Simulation summary

At the r2SCAN level, MgNaBN2 in I-4m2 (under uniaxial strain of -0.75% in the [001] direction) shows a cell parameter a of 4.092 Å, a c-axis lattice parameter of 8.784 Å, a mass per unit volume of 1.944 g/cm³, an average nearest-neighbor distance ⟨dNN⟩ of 1.691 Å, a shortest B–neighbor distance in the first coordination shell of 1.339 Å and a largest B–ligand distance in the first coordination shell of 1.339 Å.
According to r2SCAN+D4, chalcopyrite CuGaTe2 in I-42d has a cell parameter a of 6.005 Å and a c-axis lattice parameter of 11.960 Å. Measurements on CuGaTe2 (I-42d) find a = 6.013, c = 11.92 Å (chalcopyrite).
At the r2SCAN level, gold at the nickel position (Au_Ni) (16-fold site) in Ni5Nb in F-43m (5% Au-doped) shows a cell parameter a of 6.569 Å, an average distance from the dopant site to its 16 nearest neighbors of 2.789 Å and a per-atom volume change ΔV/V0 of 1.855 %.
At the PBEsol level, Sn2Ag2Te3 in P2_1/c shows a cell parameter a of 6.558 Å, a unit-cell parameter b of 9.058 Å, a c-axis lattice parameter of 7.407 Å, a mass per unit volume of 7.412 g/cm³, an average nearest-neighbor distance ⟨dNN⟩ of 2.861 Å and an interaxial angle β in the conventional cell of 121.6 degrees.
At the r2SCAN level, TiZr3N in R-3m shows a cell parameter a of 6.358 Å and a c-axis lattice parameter of 7.789 Å.
According to r2SCAN+rVV10, C5H10N2NiO8 in P-1 (at 4 GPa) has a cell parameter a of 5.801 Å, a unit-cell parameter b of 7.088 Å, a c-axis lattice parameter of 10.66 Å, a mass per unit volume of 2.272 g/cm³, an average nearest-neighbor distance ⟨dNN⟩ of 1.135 Å and a shortest Ni–neighbor distance in the first coordination shell of 1.974 Å. Experimentally, C5H10N2NiO8 (P-1) has a = 6.109, b = 7.691, c = 10.741 Å (single crystal, 200 K, single-crystal X-ray diffraction, on the paper's own axes).
At the HSE06 level, Zn2SnCdTe4 in I-4 shows a cell parameter a of 6.579 Å, a c-axis lattice parameter of 12.70 Å, a mass per unit volume of 5.269 g/cm³, an average nearest-neighbor distance ⟨dNN⟩ of 2.747 Å, a shortest Cd–neighbor distance in the first coordination shell of 2.870 Å and a largest Cd–ligand distance in the first coordination shell of 2.870 Å.
At the r2SCAN+rVV10 level, NbW3Se5Te3 in P3m1 (+3% uniaxial strain along [0001]) shows a cell parameter a of 3.420 Å, a c-axis lattice parameter of 27.76 Å, a mass per unit volume of 8.398 g/cm³, an average nearest-neighbor distance ⟨dNN⟩ of 2.601 Å, a shortest Se–neighbor distance in the first coordination shell of 2.547 Å and a largest Se–ligand distance in the first coordination shell of 2.570 Å.
At the PBEsol level, MnPdLaGe2 in I-4m2 shows a cell parameter a of 4.239 Å, a c-axis lattice parameter of 10.40 Å, a mass per unit volume of 7.917 g/cm³, an average nearest-neighbor distance ⟨dNN⟩ of 2.654 Å and a minimum interatomic distance of 2.504 Å.
At the r2SCAN+rVV10 level, gold(III) chloride in P2_1/c shows a cell parameter a of 6.447 Å, a unit-cell parameter b of 10.945 Å, a c-axis lattice parameter of 6.273 Å and a β of 112.12 degrees. Measurements on it find a = 6.57, b = 11.04, c = 6.44 Å (X-ray cell quoted from Acta Cryst. 11, on the paper's own axes).
According to r2SCAN, ZnCd2PbSe4 in Cm has a cell parameter a of 15.45 Å, a unit-cell parameter b of 4.262 Å and a c-axis lattice parameter of 8.169 Å.
At the r2SCAN level, cubic perovskite MoBaO3 shows a cell parameter a of 4.039 Å, a mass per unit volume of 7.090 g/cm³, an average nearest-neighbor distance ⟨dNN⟩ of 2.187 Å, a shortest Mo–neighbor distance in the first coordination shell of 2.019 Å and a largest Mo–ligand distance in the first coordination shell of 2.019 Å. Experiment gives MoBaO3 (Pm-3m) a = 4.04 Å (cubic perovskite) and a density of 7.079 g/cm³ (perovskite type, X-ray cell volume).
According to r2SCAN, V2Mo3HfN6 in P3m1 has a cell parameter a of 2.857 Å, a c-axis lattice parameter of 16.70 Å, a mass per unit volume of 9.177 g/cm³ and an average nearest-neighbor distance ⟨dNN⟩ of 2.128 Å.
According to PBEsol, Cd4S2SeTe in P3m1 has a cell parameter a of 4.271 Å, a c-axis lattice parameter of 13.98 Å, a mass per unit volume of 5.414 g/cm³, an average nearest-neighbor distance ⟨dNN⟩ of 2.580 Å, a shortest Cd–neighbor distance in the first coordination shell of 2.524 Å and a largest Cd–ligand distance in the first coordination shell of 2.808 Å.
At the PBEsol level, β-beryllium oxide shows a cell parameter a of 4.614 Å, a c-axis lattice parameter of 2.690 Å, a mass per unit volume of 2.901 g/cm³, an average nearest-neighbor distance ⟨dNN⟩ of 1.618 Å and a closest interatomic contact involving beryllium of 1.618 Å. Measurements on it find a = 4.75, c = 2.74 Å (β, high-temperature phase, prepared at 2100 C, X-ray diffraction) and a density of 2.69 g/cm³ (beta, tetragonal).
At the vdW-DF2 level, thallium selenoiodide in P4/mnc shows a cell parameter a of 9.737 Å and a c-axis lattice parameter of 10.197 Å. In the lab, Tl6SeI4 (P4/mnc) shows a = 9.18, c = 9.68 Å.
At the PBEsol level, CoLaSr in Cmcm shows a cell parameter a of 3.913 Å, a unit-cell parameter b of 23.83 Å, a c-axis lattice parameter of 3.933 Å, a mass per unit volume of 5.170 g/cm³ and an average nearest-neighbor distance ⟨dNN⟩ of 3.003 Å.
At the r2SCAN+D3(BJ) level, SnNbS2Se2 in C2/m shows a cell parameter a of 13.51 Å, a unit-cell parameter b of 3.591 Å, a c-axis lattice parameter of 6.597 Å, a mass per unit volume of 5.100 g/cm³, an average nearest-neighbor distance ⟨dNN⟩ of 2.557 Å and an interaxial angle β in the conventional cell of 118.1 degrees.
According to r2SCAN, dinickel boride in I4/mcm (at a pressure of 8 GPa) has a cell parameter a of 4.888 Å, a c-axis lattice parameter of 4.167 Å, a mass per unit volume of 8.553 g/cm³, an average nearest-neighbor distance ⟨dNN⟩ of 2.092 Å and a mean distance d_avg of the 15 nearest atoms from the Ni site of 2.423 Å. In experiments on Ni2B (CuAl2 type, I4/mcm) at ambient pressure, a = 4.989, c = 4.246 Å (X-ray powder diffraction). In experiments on Ni2B (I4/mcm) at ambient pressure, the density is 7.9 g/cm³ (298 K).
According to r2SCAN+rVV10, chromium at the selenium position (Cr_Se) (site 1 of 3) in zirconium triselenide in P2_1/m (1 out of 24) has a cell parameter a of 5.298 Å, a unit-cell parameter b of 3.756 Å, a c-axis lattice parameter of 9.494 Å, an average distance from the impurity site to its closest neighbour of 2.547 Å and a per-atom volume change ΔV/V0 of -2.072 %.
At the PBEsol level, CoPt5Mn2 in P3m1 shows a cell parameter a of 2.733 Å, a c-axis lattice parameter of 17.49 Å, a mass per unit volume of 16.79 g/cm³, an average nearest-neighbor distance ⟨dNN⟩ of 2.597 Å, a shortest Co–neighbor distance in the first coordination shell of 2.443 Å and a largest Co–ligand distance in the first coordination shell of 2.733 Å.
According to r2SCAN, Al5C3N in P6_3mc (under uniaxial strain of +0.5% in the [11-20] direction) has a cell parameter a of 3.289 Å, a c-axis lattice parameter of 21.67 Å, a mass per unit volume of 3.015 g/cm³, an average nearest-neighbor distance ⟨dNN⟩ of 1.923 Å, a shortest C–neighbor distance in the first coordination shell of 1.887 Å and a largest C–ligand distance in the first coordination shell of 2.186 Å. Experimentally, unstrained Al5C3N (8H, P63mc) has a = 3.281, c = 21.67 Å. Experimentally, unstrained Al5C3N (P63mc) has a density of 3.039 g/cm³ (X-ray density, X-ray diffraction).
At the r2SCAN level, Al2Cu12MgLi in Imm2 ((010) in-plane biaxial strain of -0.8%) shows a cell parameter a of 5.125 Å, a unit-cell parameter b of 8.485 Å, a c-axis lattice parameter of 8.841 Å, a mass per unit volume of 7.323 g/cm³, an average nearest-neighbor distance ⟨dNN⟩ of 2.525 Å and a shortest Li–neighbor distance in the first coordination shell of 2.519 Å.
According to HSE06+D3, thenardite (sodium sulphate) in Fddd has a cell parameter a of 5.793 Å, a unit-cell parameter b of 9.628 Å and a c-axis lattice parameter of 12.170 Å. Measurements on it find a = 5.86 Å (oF56, on the paper's own axes).
At the AM05 level, willemite-type zinc germanate shows a cell parameter a of 14.292 Å and a c-axis lattice parameter of 9.526 Å. In experiments on Zn2GeO4 (R-3), a = 14.27, c = 9.581 Å (diffraction).
At the B3LYP level, niobium pentafluoride in C2/m (remark: it relaxed far from the starting structure) shows a cell parameter a of 12.314 Å, a unit-cell parameter b of 16.786 Å, a c-axis lattice parameter of 6.083 Å and a β of 97.46 degrees. In the lab, NbF5 (C2/m) shows a = 9.486, b = 14.297, c = 4.989 Å (single crystal, 100 K, single-crystal XRD, on the paper's own axes).
At the rVV10 level, KV2O13I3 in Ima2 shows a cell parameter a of 13.952 Å, a unit-cell parameter b of 10.333 Å and a c-axis lattice parameter of 8.005 Å. Measurements on it find a = 14.136, b = 10.201, c = 8.064 Å (293 K, diffraction, on the paper's own axes).
According to r2SCAN, AuRbH2S2 in Pm has a cell parameter a of 4.685 Å, a unit-cell parameter b of 4.494 Å, a c-axis lattice parameter of 6.423 Å, a mass per unit volume of 4.392 g/cm³, an average nearest-neighbor distance ⟨dNN⟩ of 1.805 Å and an interaxial angle β in the conventional cell of 102.9 degrees.
According to r2SCAN, VNbB8 in C2/m (at a pressure of 12 GPa) has a cell parameter a of 5.721 Å, a unit-cell parameter b of 5.679 Å, a c-axis lattice parameter of 5.718 Å, a mass per unit volume of 4.704 g/cm³, an average nearest-neighbor distance ⟨dNN⟩ of 1.858 Å and a shortest V–neighbor distance in the first coordination shell of 2.141 Å.
At the PBEsol level, Hf3C2N in P-3m1 shows a cell parameter a of 3.234 Å, a c-axis lattice parameter of 7.914 Å, a mass per unit volume of 13.29 g/cm³ and an average nearest-neighbor distance ⟨dNN⟩ of 2.267 Å.
According to r2SCAN+D3(BJ), WTiSSe3 in C2/m (at 0.5 GPa) has a cell parameter a of 25.95 Å, a unit-cell parameter b of 3.312 Å, a c-axis lattice parameter of 5.825 Å, a mass per unit volume of 6.802 g/cm³, an average nearest-neighbor distance ⟨dNN⟩ of 2.482 Å and a shortest S–neighbor distance in the first coordination shell of 2.414 Å.
According to r2SCAN, LiO8 in Cm has a cell parameter a of 7.901 Å, a c-axis lattice parameter of 4.934 Å, a mass per unit volume of 2.414 g/cm³ and an interaxial angle β in the conventional cell of 127.0 degrees.